Values from experiment

- Na6Mg2(SO4)(CO3)4 (tychite, Fd-3, Z = 8): volume of the unit cell (experimental) 2686 Å³, or 11.58 Å³ per atom
- Er2AlSi2 (Immm, Z = 2, single crystal, single-crystal X-ray diffraction): volume of the unit cell (experimental) 195.6 Å³, or 19.56 Å³ per atom
- PtTe2 (CdI2 type (C6), P-3m1, Z = 1): volume of the unit cell (experimental) 72.41 Å³, or 24.14 Å³ per atom
- FeO (NaCl type (B1), Fm-3m, 8 atoms per cell, 299 K): volume of the unit cell (experimental) 78.95 Å³, or 9.87 Å³ per atom
- Al3Ti (tetragonal, I4/mmm, Z = 4): volume of the unit cell (experimental) 253.4 Å³, or 15.83 Å³ per atom
- CuAlCr4S8 (F-43m, Z = 4, 300 K, synchrotron powder XRD): volume of the unit cell (experimental) 982.4 Å³, or 17.54 Å³ per atom
- C (rhombohedral graphite, R-3m, hexagonal axes, 6 atoms per cell): volume of the unit cell (experimental) 52.83 Å³, or 8.80 Å³ per atom
- C12H14N6Ni (P-1, 33 atoms per cell, 293 K, diffraction): volume of the unit cell (experimental) 338.3 Å³, or 10.25 Å³ per atom
- LaOs4P12 (Im-3, 34 atoms per cell): volume of the unit cell (experimental) 527.9 Å³, or 15.53 Å³ per atom
- C6H10O5 (C2, 84 atoms per cell, 120 K, diffraction): volume of the unit cell (experimental) 695.2 Å³, or 8.28 Å³ per atom
- NaTc12Br25 (P-1, Z = 1, 100 K, diffraction): volume of the unit cell (experimental) 1065 Å³, or 28.01 Å³ per atom
- C6H11SeSi (P-1, Z = 2, 200 K, diffraction): volume of the unit cell (experimental) 426.1 Å³, or 11.21 Å³ per atom